| Compound | Space group | System | Theory | Remark | Result | experiment |
|---|---|---|---|---|---|---|
| CuRh4Ti3 | P4/mmm | - | r²SCAN | - | nearest neighbours (Ti–Rh) 2.62 Å; nearest neighbours (Rh–Cu) 2.65 Å | - |
| Be2BO3H | R-3c | - | GGA-PBEsol | - | volume 9.6 Å³ per atom | - |
| Mn12AgSe12At | P1 | - | HSE | - | density 4.62 g/cm³; energy above competing phases 31 meV/atom | - |
| Nb3B3C | Cmcm | - | r²SCAN | - | superconducting gap 0.41 meV; gap spread 220 %; London penetration depth 59 nm; coherence length 180 nm; Sommerfeld coefficient with phonon enhancement 5.7 mJ/(K² mol of formula units); states of both spins at Fermi level 0.22 per eV per atom | - |
| Ta2CSeTe | - | ultrathin sheet, 2L, parallel, top-layer Te over bottom-layer C | LDA | - | density of states within about 0.2 eV of the Fermi level 0.171 states/eV per atom; binding energy of the two layers 0.196 J/m² | - |
| TlKCl4 | I41/a | electron transport | HSE06 + spin-orbit coupling | - | highest power factor over relaxation time (300 K) 3.2 ×10¹⁰ W/(m K² s); highest power factor over relaxation time (600 K) 8.3 ×10¹⁰ W/(m K² s); highest power factor over relaxation time (900 K) 13 ×10¹⁰ W/(m K² s) | - |
| Zr6Tb6N11 | R-3m | - | r²SCAN | - | density 8.58 g/cm³; energy above competing phases 13 meV/atom; states at Fermi level 0.26 per eV per atom | - |
| CsZn4B3O9 | P2/c | - | r²SCAN | - | rms displacement at 298 K (B, a) 0.098 Å; rms displacement at 298 K (B, b) 0.085 Å; rms displacement at 298 K (B, c) 0.093 Å; rms displacement at 298 K (O, a) 0.125 Å; rms displacement at 298 K (O, b) 0.100 Å; rms displacement at 298 K (O, c) 0.113 Å | - |
| ZnGa8 | I4/mmm | - | r²SCAN | - | interband ε2 (3 eV) 4.2; interband ε2 (5 eV) 0.86 | - |
| ZnF2 | Pbcn | at 300 K | r²SCAN | - | lattice thermal conductivity (a) 4.9 W/(m K); lattice thermal conductivity (b) 4.8 W/(m K); lattice thermal conductivity (c) 5.6 W/(m K) | - |
| NiCl2 | R-3m | - | r²SCAN+U+rVV10 | - | exfoliation energy 14.1 meV/Å²; exfoliation energy 49 meV/atom; layer ionisation energy 7.72 eV; layer electron affinity 4.53 eV | - |
| melt-quenched amorphous 37Ta2O5–49.3TiO2–13.7SiO2 (mol%) | - | - | r²SCAN+rVV10 | a learned potential made the glass; this method failed its lab check; its conductivities tend to be low | Allen-Feldman thermal conductivity at 300 K 0.776 W/(m K); thermal diffusivity at 300 K 0.337 mm²/s | - |
| Sr2NiNbO6 | Fm-3m | double counting: following, bands: pbesol, kelvin: 1200 | PBEsol+DMFT at 1200 K | - | magnetic ions' share of the states at the poorer edge of the gap by DMFT, taken as 0 if there is no gap or a wide band sets it 0.00 % | - |
| RbVOBr4 | C2 | - | r²SCAN+rVV10 shifted to the HSE06 gap | - | calculated onset above band gap 0.02 eV; onset of direct absorption at 10 per μm 2.19 eV; efficiency of an ideal solar cell 0.5 μm thick by direct absorption 22.8 % | - |
| MoSrF6 | P312 | +1.6% biaxial (11-20) strain at constant perpendicular cell length | HSE | doubtful: the cells may differ in a second way, such as a distortion that only some of them made, so their differences needn't come from the stated change | lowest optical phonon at the zone centre (negative if imaginary) 65.80 cm⁻¹ | - |
| NbHf5C5 | C2/m | - | r²SCAN | - | mean interband ε2 from 800 to 2500 nm 22 | - |
| Fe2AgTlI8 | C2/m | - | r²SCAN+U+rVV10 | - | mean Bader charge (Tl) 0.64 e; mean Bader charge (Ag) 0.42 e; mean Bader charge (Fe) 1.13 e; mean Bader charge (I) -0.42 e | - |
| RuPtNi2 | P4/mmm | (110) surface, 7.4 Å film | r²SCAN | - | mean distance to the nearest neighbour 2.481 Å; distance between the film's outermost nuclei 5.658 Å; shortest distance between two atoms 2.446 Å | - |
| NpO2(SO4) | P21/c | - | r²SCAN+U | - | nearest neighbours (S–O) 1.47 Å; nearest neighbours (Np–O) 1.73 Å | - |
| Zn5Te4S | Imm2 | Te(i) | r²SCAN+rVV10 with HSE06 band edges | - | unpaired electrons (charge +1) 1; unpaired electrons (charge 0) 0.00; unpaired electrons (charge -2) 0.00 | - |
| HgK2SiSSe3 | Cm | - | r²SCAN+D3(BJ) | doubtful | hole mass (harmonic mean over directions) 1.170 m_e | - |
| C7H3Cl2N | C2/m | - | r²SCAN+rVV10 | - | energy above hull 321 meV/atom; cohesive energy 5.22 eV/atom; density 1.71 g/cm³ | - |
| CuAuTe2 | C2/m | - | r²SCAN+rVV10 | - | plasma frequency 4.21 eV; rms Fermi velocity 7.52 ×10⁵ m/s; resistivity times mean free path 21.9 ×10⁻¹⁶ Ω m²; lowest plasma frequency 2.31 eV; highest plasma frequency 5.03 eV; resistivity times mean free path along best axis 15.7 ×10⁻¹⁶ Ω m² | - |
| MoCaO4 | C2/m | W(Mo) (site 1 of 2), 25% W substitution | HSE | - | calculated widest gap near the Fermi level 5.724 eV; calculated gap between filled and empty levels 5.724 eV | undoped MoCaO4 (I41/a): band gap 3.87 eV (powder, optical band gap) |